Calculated properties

In4Rh2YLa (Amm2, No. 38) | r2SCAN | electron occupation of the 4d subshell per rhodium atom: 8.4 | rhodium 4d band centre (filled states only, Fermi level at zero): -2.36 eV | electron occupation of the 5s subshell per indium atom: 1.0 | indium 5s band centre (filled states only, Fermi level at zero): -6.12 eV | electron occupation of the 5p subshell per indium atom: 2.1 | indium 5p band centre (filled states only, Fermi level at zero): -2.85 eV
ZnPr2BaS5 (I4/mcm, No. 140) | r2SCAN | electron mass m* in the basal (ab) plane: 0.38 m0 | electron effective mass me* along the c direction: 1.2 m0
AuPdF4 (C2/c, No. 15) | r2SCAN | formation energy per atom: -1.15 eV/atom
Ca3In2O6 (I4/mmm) | HSE06 | minimum optical phonon frequency ω_min at the Γ point (imaginary modes negative): -155.8 cm⁻¹
TiSc2Li3S6 (C2/m, No. 12) | r2SCAN | m*_DOS (electrons): 1.8 m0 | conduction band effective density of states Nc at 300 K: 5.9e+19 per cm³ | energy separation to the next conduction band of the same spin: 0.15 eV | hole mass: 3.5 m0 | m*_DOS,h: 9.9 m0 | effective density of states in the valence band at 300 K: 7.8e+20 per cm³
ZnTeO4 (P2/c, No. 13) | r2SCAN | atomic volume: 11.2 Å3/atom
V2Ba3Se8 (R-3m, No. 166), conduction-band electrons | r2SCAN + SOC (remark: The undoped crystal's own electrons and holes change the coefficient by 10 μV/K or more up to 10¹⁹ per cm³ at 900 K, and the second set's often at heavier doping and lower temperature too. Those values, of which some even have their sign reversed, hang on the gap, and on giving electrons and holes the same relaxation time. r2SCAN usually makes a gap too narrow. HSE06 gives these bands a gap of 1.50 eV) | maximum power factor per unit relaxation time (PF/τ) at 300 K: 13 ×10¹⁰ W/(m K² s) | maximum power factor per unit relaxation time (PF/τ) at 600 K: 14 ×10¹⁰ W/(m K² s) | maximum power factor per unit relaxation time (PF/τ) at 900 K: 14 ×10¹⁰ W/(m K² s)
rhombohedral La2NiMnO6 (R-3) | r2SCAN+U | effective density of states in the valence band at 300 K: 9.7e+19 per cm³ | energy separation to the next valence band of the same spin: 0.02 eV | magnitude of the VBM offset between spin channels: 0.61 eV
TaZnO3F (P-1, No. 2), O_F | r2SCAN with HSE06 band edges (remark: further charges may be stable) | ZPL of the conduction-band-to-defect transition (initial charge state 0): 4.35 eV | relaxation energy E_rel (electron capture, initial charge 0): 1.50 eV | average phonon energy for electron capture in charge state 0: 45 meV | lower bound on the electron–phonon coupling strength (Huang–Rhys S) for electron capture at defect charge 0: 33.4 | classical barrier for electron capture by multiphonon emission at a center of charge 0: 1.35 eV | emission peak energy for radiative electron capture in charge state 0: 2.85 eV
Rb4ZrTiAs4 (I222) | PBEsol | conduction-band effective mass: 1.38 m0
lanthanum orthoantimonate (P21/c, No. 14), Sb_i | r2SCAN with HSE06 band edges (remark: further charges may be stable) | ZPL of the conduction-band-to-defect transition (initial charge state +5): 2.74 eV | relaxation energy E_rel (electron capture, initial charge +5): 1.19 eV | average phonon energy for electron capture in charge state +5: 45 meV | lower bound on the electron–phonon coupling strength (Huang–Rhys S) for electron capture at defect charge +5: 26.5 | classical barrier for electron capture by multiphonon emission at a center of charge +5: 0.51 eV | emission peak energy for radiative electron capture in charge state +5: 1.55 eV
C15 Co2Sc | optB86b-vdW | atomic volume: 13.2 Å3/atom; vs lab value: volume 13.63 Å³/atom (diffraction)
Al2Ni4La3 (C2/m, No. 12) | r2SCAN (remark: metallic, and in good metals electrons carry most of the heat) | K/μ: 3.80 | longitudinal sound velocity: 4.08 km s⁻¹ | vt: 1.80 km s⁻¹ | average sound velocity: 2.03 km s⁻¹ | Debye temperature: 223 K | minimum lattice thermal conductivity κ_min: 0.58 W m-1 K-1
PdCoCuO4 (Imma, No. 74) | r2SCAN+U | conduction-band effective mass: 0.91 m0
film of Im-3m W(110) on Im-3m V(110) | r2SCAN+rVV10 | work per unit area to separate the interface into two free surfaces: 5.97 J/m^2 | minimum interfacial distance: 2.49 Å | work function difference (W minus V): -0.00842 eV
Bi3LaSe6 (P21/m, No. 11) | r2SCAN shifted to the HSE06 gap + SOC | theoretical absorption onset energy minus bandgap: 0.23 eV | direct-transition absorption onset at α = 10 × 10⁴ cm⁻¹: 1.63 eV | α at 589 nm (direct transitions only): 25 per μm | ideal solar conversion efficiency of a 0.5 micron thick PV cell without phonon-assisted absorption: 22.8 %
lutetium pyrogermanate (C2/m, No. 12), V_O^{×} (site 2 of 3), 33-atom host supercell, chemical potentials taken from the elemental phases | MACE-MPA-0+D3(BJ) (machine-learned potential) | formation enthalpy: 4.57 eV
ordered Ba0.1Sr0.4Ca0.5 (P4/mmm, No. 123) | r2SCAN | average partial charge on barium by Bader partitioning: 0.58 e | average partial charge on strontium by Bader partitioning: 0.77 e | average partial charge on calcium by Bader partitioning: -0.73 e
Hf2N (I41/amd) | r2SCAN | average partial charge on hafnium by Bader partitioning: 1.06 e | average partial charge on nitrogen by Bader partitioning: -2.11 e
Zn2Sr2O2SeS (P3m1, No. 156), temperature: 300 K | r2SCAN | ω at 50% κph accumulation (100 nm grains): 75 cm⁻¹ | ω at 90% κph accumulation (100 nm grains): 167 cm⁻¹
ML SnS supported on HfN(100) | r2SCAN+rVV10 (remark: the sheet didn't stay whole) | rigid work of separation: 2.071 J/m^2 | height of the monolayer above the substrate surface: 2.955 Å | contact work function: 2.292 eV | vacuum level shift on adding the 2D layer: 1.611 eV
BiCuSr (P63/mmc, No. 194), isolated Sn impurity | r2SCAN+rVV10 (remark: it replaces Bi) | enthalpy of solution at saturation: 0.24 eV | volume change: -4.3 Å³ per solute atom
ordered AlP0.2As0.4Sb0.4 (Imm2, No. 44) | r2SCAN | minimum optical phonon frequency ω_min at the Γ point (imaginary modes negative): 63.64 cm⁻¹ | orientation-averaged phonon thermal conductivity at 300 K: 36.60 W m-1 K-1 | average lattice thermal conductivity of the isotopically pure crystal at 300 K: 37.33 W m-1 K-1
InAu2 (Cmc21, No. 36), (1 0 0) surface plane, film thickness 8.8 Å | PBEsol (remark: doubtful: the cells may differ in a second way, such as a distortion that only some of them made, so their differences needn't come from the stated change) | density of states within about 0.2 eV of the Fermi energy: 0.406 states/eV per atom